Simulation summary

We ran HSE06+BSE on Li2O (space group Fm-3m) (+1.6% uniaxial strain along [110]) and found that its binding energy of the lowest direct exciton is 0.963 eV, its energy of the lowest bright exciton is 6.062 eV and its refractive index at 589 nm with excitons is 1.835. Measurements on unstrained Li2O (Fm-3m) find a refractive index of 1.644 (at 589 nm, handbook value).
When monoclinic RbCN (space group Cc) (at 0.5 GPa) is calculated with HSE06+BSE, the binding energy of the lowest direct exciton is 2.851 eV, the energy of the lowest bright exciton is 3.947 eV and the refractive index at 589 nm with excitons is 1.581.
When an isolated sheet of TeAsCl (space group P6₃mc) (2-layer slab) is calculated with HSE06+BSE, the binding energy of the lowest direct exciton is 0.302 eV and the energy of the lowest bright exciton is 0.882 eV.
We ran HSE06+BSE on double perovskite Sr2AlTaO6 (space group Fm-3m) (+0.5% biaxial strain in the (110) plane) and found that its binding energy of the lowest direct exciton is 0.719 eV, its reflectance at 589 nm is 13.86 % and its refractive index at 589 nm is 2.186.
We ran HSE06+BSE on C₂H₆S₂ (space group P2₁2₁2₁) and found that its binding energy of the lowest direct exciton is 2.129 eV, its energy of the lowest bright exciton is 4.471 eV and its refractive index at 589 nm with excitons is 1.865.
We ran HSE06+BSE on CaTe₂O₅ (space group C2/c) and found that its binding energy of the lowest direct exciton is 0.705 eV, its energy of the lowest bright exciton is 3.718 eV and its refractive index at 589 nm with excitons is 2.295.
We ran HSE06+BSE on calcite-type strontium carbonate (space group R-3c) and found that its binding energy of the lowest direct exciton is 2.817 eV and its refractive index at 589 nm with excitons is 1.692. As measured, SrCO3 (Pnma) has a refractive index of 1.61 (at 589 nm).
We ran HSE06+BSE on CaZrNb2O8 (space group I-4m2) and found that its binding energy of the lowest direct exciton is 0.473 eV, its reflectance at 589 nm is 13.43 % and its refractive index at 589 nm is 2.157.
When CsC₂O₂ (space group C2/m) is calculated with HSE06+BSE, the binding energy of the lowest direct exciton is 2.931 eV.
We ran HSE06+BSE on PH2F3 (space group Cmcm) (at 1.5 GPa) and found that its binding energy of the lowest direct exciton is 2.935 eV, its energy of the lowest bright exciton is 5.605 eV and its refractive index at 589 nm with excitons is 1.524.
We ran HSE06+BSE on xenon (space group Fm-3m) (remark: doubtful: the result may owe much to the strain of another method's geometry) and found that its binding energy of the lowest direct exciton is 1.528 eV, its energy of the lowest bright exciton is 5.854 eV and its refractive index at 589 nm with excitons is 1.596. When Xe (solid, Fm-3m) is measured, the exciton binding energy is 1 eV (Frenkel exciton, gap minus lowest exciton energy) and the refractive index is 1.49 (40 K).
We ran HSE06+BSE on zirconium germanate (space group C2/m) (in the unit cell of TiGeO₄) and found that its binding energy of the lowest direct exciton is 0.806 eV and its refractive index at 589 nm with excitons is 2.082.